gamma-CuI: calculated and measured properties

### Debye temperature
| source | value | notes |
|---|---|---|
| lab | 180 K | - |
| lab | 165 K | from elastic constants, from the elastic constants measured by Hanson et al. |
| HSE06 | 176 K | calculated |
| r2SCANh | 181 K | calculated |
| PET-MAD-S 1.6 (machine-learned potential) | 183.4 K | calculated |
| HSEsol | 182 K | calculated |
| r2SCAN | 184 K | calculated |
| OFR2 | 181 K | calculated |
| PBE | 176.1 K | calculated |
| PBE0 | 177 K | calculated |
| vdW-DF2 | 156 K | calculated |
| PET-OMat-S (machine-learned potential) | 160.6 K | calculated |
| revPBE+D3 | 166 K | calculated |
| rev-vdW-DF2 | 171 K | calculated |
| PBEsol | 186.8 K | calculated |
| PBE+U | 165.1 K | calculated |

### C11
| source | value | notes |
|---|---|---|
| lab | 45.1 GPa | sphalerite |
| PBE | 49.64 GPa | calculated |
| vdW-DF-cx | 56.9 GPa | calculated |
| rev-vdW-DF2 | 53.3 GPa | calculated |
| optB88-vdW | 51.6 GPa | calculated |
| RPBE | 42 GPa | calculated |
| WC | 62.94 GPa | calculated |
| r2SCAN0 | 51.1 GPa | calculated |
| HSE06 | 47.9 GPa | calculated |
| PBEsol | 62.02 GPa | calculated |
| r2SCAN | 55.9 GPa | calculated |
| B3LYP | 42.3 GPa | calculated |
| LDA | 70.9 GPa | calculated |
| vdW-DF3-opt2 | 54.6 GPa | calculated |
| rVV10 | 51.9 GPa | calculated |

### Density
| source | value | notes |
|---|---|---|
| lab | 5.67 g/cm³ | marshite |
| lab | 5.63 g/cm³ | marshite |
| lab | 5.71 g/cm³ | marshite, X-ray density from cell |
| r2SCAN | 5.79 g/cm³ | calculated |
| r2SCAN+D3 | 5.91 g/cm³ | calculated |
| PBE+D3(BJ) | 5.852 g/cm³ | calculated |
| HSE06+D3 | 5.96 g/cm³ | calculated |
| r2SCAN+D3(BJ) | 5.925 g/cm³ | calculated |
| HSEsol | 5.88 g/cm³ | calculated |
| r2SCAN+rVV10 | 5.91 g/cm³ | calculated |
| r2SCANh | 5.74 g/cm³ | calculated |
| PBEsol | 6.027 g/cm³ | calculated |
| PBE0 | 5.6 g/cm³ | calculated |
| PBE | 5.553 g/cm³ | calculated |
| r2SCAN+D4 | 5.88 g/cm³ | calculated |
| vdW-DF-cx | 5.91 g/cm³ | calculated |
| HSE06 | 5.59 g/cm³ | calculated |

### TO phonon
| source | value | notes |
|---|---|---|
| lab | 16.5 meV, or 133 cm⁻¹ | - |
| lab | 127 cm⁻¹ | - |
| PET-OMat, harmonic, on a structure that the potential relaxed and DFT didn't | 124 cm⁻¹ | calculated |
| r2SCAN | 130 cm⁻¹ | calculated |
| B3LYP | 103 cm⁻¹ | calculated |
| optB86b-vdW | 132 cm⁻¹ | calculated |
| r2SCANh | 128 cm⁻¹ | calculated |
| HSEsol | 137 cm⁻¹ | calculated |
| PBEsol | 144 cm⁻¹ | calculated |
| LDA | 155 cm⁻¹ | calculated |
| PBE | 122 cm⁻¹ | calculated |
| PBE0 | 123 cm⁻¹ | calculated |
| PBE+D3 | 143 cm⁻¹ | calculated |
| BEEF-vdW | 107 cm⁻¹ | calculated |
| revPBE+D3 | 151 cm⁻¹ | calculated |
| HSE06 | 122 cm⁻¹ | calculated |

### Lattice thermal conductivity at 300 K
| source | value | notes |
|---|---|---|
| lab | 0.017 W/(cm K), or 1.7 W/(m K) | thermal conductivity, 290 K, transient |
| lab | 1.68 W/(m K) | thermal conductivity, sphalerite |
| lab | 1.6 W/(m K) | thermal conductivity, sphalerite, 300 K |
| lab | 1.705 W/(m K) | thermal conductivity, 298 K, from smoothed fit to data |
| Slack's formula on r2SCAN+rVV10's elastic constants | 2.2 W/(m K) | calculated |

### Band gap
| source | value | notes |
|---|---|---|
| lab | 3.0 eV | approximate |
| lab | 2.95 eV | - |
| PBE+D3(BJ) | 1.22 eV | calculated |
| PBEsol-1/2, on the r2SCAN+rVV10 structure | 2.85 eV | calculated |
| r2SCAN | 1.67 eV | calculated |
| GW (G₀W₀@HSE06) | 2.71 eV | calculated |
| PBE | 1.08 eV | calculated |
| LDA | 1.09 eV | calculated |
| GW (G₀W₀@PBEsol) | 1.91 eV | calculated |
| MS2 | 1.42 eV | calculated |
| PBE0 | 3.27 eV | calculated |
| GW (G₀W₀@PBE) | 1.81 eV | calculated |
| PBE+D3 | 1.53 eV | calculated |
| mTASK, on the r2SCAN+rVV10 structure | 2.72 eV | calculated |
| HSE06 | 2.67 eV | calculated |
| RPBE+U | 1.76 eV | calculated |

### C44
| source | value | notes |
|---|---|---|
| lab | 18.2 GPa | sphalerite |
| PET-MAD-S 1.6 (machine-learned potential) | 24 GPa | calculated |
| PBE | 20.66 GPa | calculated |
| PW91 | 21.48 GPa | calculated |
| LDA | 26.62 GPa | calculated |
| optB88-vdW | 20.4 GPa | calculated |
| HSE06+D3 | 21.2 GPa | calculated |
| MACE-MPA-0 (machine-learned potential) | 19.34 GPa | calculated |
| r2SCAN | 23.9 GPa | calculated |
| RPBE | 19.9 GPa | calculated |
| SCAN | 24.1 GPa | calculated |
| PBEsol | 24 GPa | calculated |
| HSE06 | 20.6 GPa | calculated |
| optB86b-vdW | 20.6 GPa | calculated |
| vdW-DF-cx | 21.3 GPa | calculated |

### LO phonon
| source | value | notes |
|---|---|---|
| lab | 151 cm⁻¹ | zincblende, 40 K |
| lab | 18.6 meV, or 150 cm⁻¹ | - |
| lab | 147 cm⁻¹ | zinc blende, 190 K, Raman |
| r2SCAN0 | 145 cm⁻¹ | calculated |
| PBEsol | 156 cm⁻¹ | calculated |
| PBE | 138 cm⁻¹ | calculated |
| PBE0 | 142 cm⁻¹ | calculated |
| r2SCAN+D3 | 151 cm⁻¹ | calculated |
| revPBE | 128 cm⁻¹ | calculated |
| r2SCAN | 144 cm⁻¹ | calculated |
| RPBE | 124 cm⁻¹ | calculated |
| HSE06 | 141 cm⁻¹ | calculated |
| revPBE+D3 | 162 cm⁻¹ | calculated |
| r2SCAN+D4 | 149 cm⁻¹ | calculated |
| HSE06+D3 | 160 cm⁻¹ | calculated |
| LDA | 165 cm⁻¹ | calculated |
| r2SCANh | 144 cm⁻¹ | calculated |

### Entropy at 300 K
| source | value | notes |
|---|---|---|
| lab | 96.7 J/(mol K) | standard entropy, 298 K |
| lab | 96.65 J/(mol K) | standard entropy |
| lab | 96.6 J/(mol K) | standard entropy, marshite, 298 K |
| LDA | 86.1 J/(K mol CuI) | calculated |
| PET-OMAD-S (machine-learned potential) | 89.78 J/(K mol CuI) | calculated |
| PBEsol | 88.78 J/(K mol CuI) | calculated |

### Bulk modulus
| source | value | notes |
|---|---|---|
| lab | 35.5 GPa | - |
| lab | 36.6 GPa | powder, high-pressure neutron diffraction |
| WC | 53.03 GPa | calculated |
| HSE06 | 36.6 GPa | calculated |
| PBE0 | 37.2 GPa | calculated |
| PBE | 38.46 GPa | calculated |
| RPBE | 30.9 GPa | calculated |
| PET-OMAD, Reuss's bound at 300 K, on a structure that the potential relaxed and DFT didn't | 45.8 GPa | calculated |
| revPBE | 32.9 GPa | calculated |
| PBEsol | 49.3 GPa | calculated |
| LDA | 56.5 GPa | calculated |
| r2SCAN | 44 GPa | calculated |
| LAK | 38.5 GPa | calculated |
| BLYP | 30.3 GPa | calculated |
| PET-MAD-S 1.6 (machine-learned potential) | 46.11 GPa | calculated |
| rVV10 | 41.7 GPa | calculated |